Computed values

## YTiRuO6 (P312)
HSE06, on the structure from r2SCAN results
electronic dielectric constant: 5.39

## LiNbO3-type ZnSnO₃, n-type carriers
HSE06 + spin-orbit coupling results
Seebeck coefficient at 600 K and a carrier concentration of 1e+18 cm⁻³: -400 μV K⁻¹
Seebeck coefficient at 600 K and a carrier concentration of 1e+19 cm⁻³: -210 μV K⁻¹
Seebeck coefficient at 600 K and a carrier concentration of 1e+20 cm⁻³: -68 μV K⁻¹

## Zn3BeO4 (Pmn21), (010) surface, ending in Zn2O2 over BeO, from the bulk band edges
hybrid DFT (HSE06) results
E_vac − E_VBM: 7.05 eV

## Mn₂Pd₅Al (#55)
r2SCAN + spin-orbit coupling results
magnetic polarization J (spin only): 0.92 T

## Te-Ga-Ge glass (29 at.% Ga and 12 at.% Ge, balance Te)
r2SCAN+rVV10 results
remark: a learned potential made the glass
density: 5.345 g/cm3
elastic modulus: 28.301 GPa
average coordination number Z: 3.103
average bond length: 2.674 Å
formation energy: -0.196 eV per atom

## Pt₅Cd (#65)
DFT (PBEsol) results
lowest zone-center optical phonon frequency (negative if imaginary): 94.67 1/cm

## BaRh₅Si₃ (#63)
DFT (r2SCAN) results
bulk resistivity times mean free path along the axis where the product is largest: 24.5 ×10⁻¹⁶ Ω m²

## La₂Be₂O₅ (#15), (101) surface
DFT (r2SCAN) results
γ_surf: 1.28 J/m^2

## CaPtAl (#57)
DFT (r2SCAN) results
V/N: 20.8 Å3/atom
experimental value: CaPtAl (Pnma): volume = 19.82 Å³/atom (293 K, diffraction)

## Ag₃Sn (#187)
DFT (r2SCAN) results
4d-projected local density of states at the Fermi level per eV per silver atom: 0.045
5s-projected local density of states at the Fermi level per eV per tin atom: 0.11
5p-projected local density of states at the Fermi level per eV per tin atom: 0.47

## BaTi(PO4)2 (C2/m)
DFT (r2SCAN) results
B0: 70 GPa

## SrSc₂S₄ (#62)
DFT (r2SCAN) results
wavenumber shift per unit pressure of the highest-lying mode: 4.5 cm-1/GPa
Grüneisen constant of the highest-frequency vibration: 0.91
min. Grüneisen γ (modes ≥ 50 cm-1): 0.2
K: 75 GPa

## H₂HgF₄ (#12), at 3 GPa
rVV10 results
lowest zone-center optical phonon frequency (negative if imaginary): 91.07 1/cm

## CdAl₄Sb₄S (#160)
r2SCAN+rVV10 results
isochoric specific heat capacity (298 K): 0.307 J/g·K

## LaGaO₃(110)/trigonal GeO₂(10-10) heterostructure
r2SCAN+rVV10 with HSE06 band edges results
VBO (LaGaO₃ − GeO₂): 1.41 eV
CBO (LaGaO₃ − GeO₂): 1.49 eV

## SrZnSeO₅ (#15)
DFT (r2SCAN) results
formation enthalpy: -1.56 eV per atom